Task: estimate the LDA result for Al4PAs3 (Pmm2) (-1.5% uniaxial strain along [001]).
Answer: volume 21.7 Å³ per atom

Q: What does r2SCAN give for YbHg (Pm-3m)?
A: The volume is 25.3 Å³ per atom.
In the lab, it shows a volume of 25.97 Å³/atom (diffraction).

Q: What does r2SCAN give for CsRb2HgH5 (I4/mcm)?
A: The volume is 22.4 Å³ per atom.

Task: estimate the HSE06 result for Ba2Ni2SnSbGe4 (Amm2).
Answer: volume 22.0 Å³ per atom

Q: What does r²SCAN+U+rVV10 give for chalconatronite (Na2Cu(CO3)2·3H2O)?
A: The volume is 9.8 Å³ per atom.
In experiments on it, the volume is 10.16 Å³/atom (diffraction).

Task: estimate the PET-MAD-S 1.6 (machine-learned potential) result for BaAuSn3 (I4mm).
Answer: volume 28.7 Å³ per atom
Experimentally, BaAuSn3 (I4mm) has a volume of 27.75 Å³/atom (293 K, diffraction).

Q: What does PBEsol give for RbAgS (P63/mmc)?
A: The volume is 26.1 Å³ per atom.

Q: What does r2SCAN give for a random solid solution of BaSrO (63.1% Ba) (Fm-3m)?
A: The volume is 19.8 Å³ per atom.

Task: estimate the LDA result for Rb4H2O2BrCl (Pm).
Answer: volume 22.6 Å³ per atom

Q: What does r²SCAN+rVV10 give for Cs3GeSe3 (C2/m)?
A: The volume is 38.1 Å³ per atom.
Measurements on Cs3GeSe3 (C2/c) find a volume of 37.58 Å³/atom (293 K, diffraction).

Q: What does r2SCAN give for BaBi2S6 (P-31m)?
A: The volume is 30.2 Å³ per atom.

Q: What does HSE06 give for ordered Ge0.2Si0.8 (I4_1/amd)?
A: The volume is 20.6 Å³ per atom.

Task: estimate the rSCAN result for V3Co2Pt (P4/mmm).
Answer: volume 12.3 Å³ per atom

Q: What does r2SCAN give for LuPtGe (Pnma)?
A: The volume is 18.5 Å³ per atom.

Q: What does r2SCAN give for CuCNSe (R3m)?
A: The volume is 19.5 Å³ per atom.

Q: What does BEEF-vdW give for La3CeCu2O8 (Amm2) (at 6 GPa)?
A: The volume is 13.8 Å³ per atom.

Task: estimate the SevenNet-0 (machine-learned potential) result for TiNb2WCo2 (I4mm) (+1.5% biaxial strain in the (001) plane).
Answer: volume 15.2 Å³ per atom

Task: estimate the r²SCANh result for Ga3NAs2 (I-4m2).
Answer: volume 18.2 Å³ per atom

Task: estimate the PET-MAD-S 1.6 (machine-learned potential) result for chalcopyrite CuTlTe2 (-0.5% biaxial strain in the (001) plane).
Answer: volume 31.3 Å³ per atom

Q: What does r²SCAN+D3(BJ) give for HfNbSe2Te2 (P-3m1)?
A: The volume is 25.8 Å³ per atom.

Q: What does r²SCANh give for KRhTe2 (R-3m)?
A: The volume is 28.0 Å³ per atom.

Q: What does r²SCAN+rVV10 give for LiSc2BiO6 (R3) (at 8 GPa)?
A: The volume is 11.4 Å³ per atom.

Task: estimate the r2SCAN result for TaPd12Ga3 (P4/mmm).
Answer: volume 14.8 Å³ per atom

Q: What does r2SCAN give for MgAl2S4 (magnesium thioaluminate) (I-4)?
A: The volume is 22.1 Å³ per atom.
As measured, MgAl2S4 (Pnma) has a volume of 19.10 Å³/atom (diffraction).

Q: What does PBEsol give for ordered LaLuS2Te0.5Se0.5 (C2)?
A: The volume is 29.7 Å³ per atom.

Task: estimate the r²SCAN+rVV10 result for ZnGe3O4 (Pmm2).
Answer: volume 14.4 Å³ per atom

Task: estimate the r²SCAN+rVV10 result for CaMg(O2)2 (P2_1/c).
Answer: volume 10.9 Å³ per atom

Q: What does r2SCAN give for HfTaSb (Pnma)?
A: The volume is 20.4 Å³ per atom.

Task: estimate the vdW-DF-C09 result for LiLa2CuO2S2 (P-4m2).
Answer: volume 16.7 Å³ per atom

Q: What does LAK give for skutterudite EuRu4Sb12?
A: The volume is 25.3 Å³ per atom.

Task: estimate the vdW-DF2 result for Ba2YCu4O8 (Y-124) (Cmmm).
Answer: volume 14.8 Å³ per atom
Experimentally, Ba2YCu4O8 (Cmmm) has a volume of 13.49 Å³/atom (295 K, diffraction).

Q: What does r2SCAN give for Y2AlSe (Cmcm)?
A: The volume is 24.6 Å³ per atom.